Values from experiment

According to lab measurements, ZnPdF6 (LiSbF6 type, R-3, hexagonal axes, 24 atoms per cell) has a cell volume V of 290 Å³. In the laboratory, Sc2Re3Si4 (P41212, Z = 4, diffraction) shows a cell volume V of 542 Å³. In the laboratory, CaMnO3 (orthorhombic distorted perovskite, Pnma, 20 atoms per cell, Pnma setting) shows a cell volume V of 207 Å³. In the laboratory, MgPH13O9 (R3, hexagonal axes, 72 atoms per cell, 108 K, diffraction) shows a cell volume V of 614 Å³. According to lab measurements, LiKSO4 (P63, Z = 2) has a cell volume V of 198 Å³. According to lab measurements, NbNi3 (Pmmn, Z = 2, diffraction) has a cell volume V of 99 Å³. According to lab measurements, Rb2TaCl6 (Fm-3m, 36 atoms per cell, single crystal, 296 K, single-crystal X-ray diffraction) has a cell volume V of 1020 Å³. According to lab measurements, Bi2TeSe2 (alloy, R-3m, hexagonal axes, 15 atoms per cell, diffraction) has a cell volume V of 450 Å³. According to lab measurements, C2HON2Cl (C2/c, 112 atoms per cell, 295 K, diffraction) has a cell volume V of 1530 Å³. According to lab measurements, TiO2 (rutile, P42/mnm, 6 atoms per cell) has a cell volume V of 62 Å³. According to lab measurements, BeTl2F4 (Pnma, Z = 4, 50 K, diffraction) has a cell volume V of 461 Å³. According to lab measurements, BaTb2ZnO5 (Pnma, 36 atoms per cell, diffraction) has a cell volume V of 510 Å³. In the laboratory, MgH2 (tetragonal, P42/mnm, 6 atoms per cell) shows a cell volume V of 62 Å³. According to lab measurements, SmVO4 (I41/amd, 24 atoms per cell) has a cell volume V of 337 Å³. In the laboratory, CsTe2O6 (R-3m, hexagonal axes, 54 atoms per cell, 110 K, diffraction) shows a cell volume V of 838 Å³. According to lab measurements, K21Tl3Te12O16 (R-3c, hexagonal axes, 312 atoms per cell, 293 K, diffraction) has a cell volume V of 9720 Å³. In the laboratory, La3Au2 (P4/mbm, 10 atoms per cell, single crystal, 295 K, single-crystal X-ray diffraction) shows a cell volume V of 289 Å³. According to lab measurements, CuInTe2 (I-42d, Z = 4) has a cell volume V of 478 Å³. According to lab measurements, CdFe2O4 (cubic spinel, Fd-3m, 56 atoms per cell, ceramic, 298 K, XRD) has a cell volume V of 649 Å³. According to lab measurements, InP (F-43m, Z = 4, 300 K, Debye-Scherrer powder XRD) has a cell volume V of 202 Å³. In the laboratory, YbMnO3 (hexagonal, P63cm, 30 atoms per cell) shows a cell volume V of 362 Å³. In the laboratory, C9H3Cl3N4O5 (P21, 48 atoms per cell, 120 K, diffraction) shows a cell volume V of 637 Å³. According to lab measurements, Li (bcc, Im-3m, 2 atoms per cell) has a cell volume V of 44 Å³. According to lab measurements, Co9S8 (D8_9, Fm-3m, 68 atoms per cell) has a cell volume V of 973 Å³.